{"compound": "EuCuCmTe3", "space_group": "Cmcm, No. 63", "method": "r2SCAN+rVV10", "Eu 5d orbital occupancy per atom": 1.4, "Eu 4f orbital occupancy per atom": 7.0, "band center ε_4f − E_VBM of occupied Eu states [eV]": -0.11, "Cu 3d orbital occupancy per atom": 9.8, "band center ε_3d − E_VBM of occupied Cu states [eV]": -2.88, "occupation number n_6d per Cm atom": 2.1}
{"compound": "(11-20)-oriented hexagonal C40 TiSi2 surface", "system": "6.2 Å thick layer", "method": "HSE06", "theoretical band gap E_g [eV]": 0.00, "measured": "bulk TiSi2 (Fddd): band gap = 0 eV (a metal, no gap)"}
{"compound": "O66.67Zr33.33 glass", "system": "K_i center, arithmetic mean over sites", "method": "r2SCAN", "remark": "the same calculation in HSE06 failed its lab check; a learned potential made the glass", "(+/0) defect level above the top of the valence band [eV]": 3.58}
{"compound": "La4SnPbO10", "space_group": "P2/m, No. 10", "system": "uniaxial [010] strain of +4.5%", "method": "r2SCAN", "CBM effective mass [m₀]": 0.44}